{"compound": "C17H18N2O3", "space_group": "P-1", "method": "HSE06", "calculated bandgap energy [eV]": 3.23}
{"compound": "cubic Ni-Cd compound Ni7Cd", "space_group": "Fm-3m, no. 225", "method": "r2SCAN", "calculated bandgap energy [eV]": 0.00}
{"compound": "BaPbAu2As2", "space_group": "P-3m1", "system": "+1.6% biaxial strain in the (11-20) plane", "method": "HSE06", "calculated bandgap energy [eV]": 0.00}
{"compound": "tetragonal In2CdGeN4", "space_group": "I-42m, no. 121", "method": "HSE06", "calculated bandgap energy [eV]": 1.19}
{"compound": "rhombohedral calcium niobium oxide (Ca3Nb2O8)", "space_group": "R-3m, no. 166", "method": "r2SCAN", "calculated bandgap energy [eV]": 4.85}
{"compound": "orthorhombic La2NBr2F", "space_group": "Ibam, no. 72", "method": "r2SCAN", "calculated bandgap energy [eV]": 3.07}
{"compound": "rhombohedral VCu3TeS3", "space_group": "R3m, no. 160", "method": "HSE06", "calculated bandgap energy [eV]": 1.64}
{"compound": "monoclinic N2S3O2", "space_group": "C2/c, no. 15", "method": "HSE06", "calculated bandgap energy [eV]": 2.14}
{"compound": "Ta4Ga2C", "space_group": "Pbam", "method": "r2SCAN", "calculated bandgap energy [eV]": 0.00}
{"compound": "tetragonal Zn-Ga-Al compound Zn4GaAl4", "space_group": "I4/mmm, no. 139", "method": "r2SCAN", "calculated bandgap energy [eV]": 0.00}
{"compound": "tetragonal barium strontium rhodium nitride (BaSrRh2N2)", "space_group": "P-4m2, no. 115", "method": "HSE06", "calculated bandgap energy [eV]": 0.00}
{"compound": "tetragonal magnesium copper gallium telluride (Mg2CuGaTe4)", "space_group": "I-42m, no. 121", "method": "DSH", "calculated bandgap energy [eV]": 2.23}
{"compound": "rhombohedral InGe6Te8", "space_group": "R-3, no. 148", "method": "r2SCAN+rVV10", "calculated bandgap energy [eV]": 0.00}
{"compound": "CuSF", "space_group": "P-1", "method": "HSE06", "calculated bandgap energy [eV]": 0.73}
{"compound": "Mg2Zn2InNS4", "space_group": "Pca21", "method": "HSE06", "calculated bandgap energy [eV]": 2.45}
{"compound": "trigonal CoNaAsCl6", "space_group": "P312, no. 149", "method": "r2SCAN+U", "calculated bandgap energy [eV]": 2.81}
{"compound": "monoclinic Ba-Sr-Ca compound Ba2Sr3Ca", "space_group": "C2/c, no. 15", "method": "r2SCAN", "calculated bandgap energy [eV]": 0.00}
{"compound": "rhombohedral scandium indium oxide (ScInO3)", "space_group": "R3c, no. 161", "method": "G0W0 with spin-orbit coupling", "calculated bandgap energy [eV]": 4.80}
{"compound": "tetragonal CoCdC4N4Se4", "space_group": "I-4, no. 82", "method": "HISS", "calculated bandgap energy [eV]": 4.11}
{"compound": "monoclinic TaO5As", "space_group": "C2, no. 5", "method": "r2SCANh", "calculated bandgap energy [eV]": 4.92}
{"compound": "tetragonal Nb-Co-Ni compound NbCo2Ni", "space_group": "P4/mmm, no. 123", "method": "r2SCAN+rVV10", "calculated bandgap energy [eV]": 0.00}
{"compound": "hexagonal AlNb4C2As", "space_group": "P-6m2, no. 187", "method": "PBEsol", "calculated bandgap energy [eV]": 0.00}
{"compound": "Nb3Al", "space_group": "P4/mmm", "method": "HSE03", "calculated bandgap energy [eV]": 0.00, "expt.": "Nb3Al (Pm-3n): band gap = 0 eV (a metal, no gap)"}
{"compound": "tetragonal indium telluride (In3Te)", "space_group": "P4/mmm, no. 123", "system": "(110) facet, 11.1-Å-thick slab", "method": "HSE03", "calculated bandgap energy [eV]": 0.00}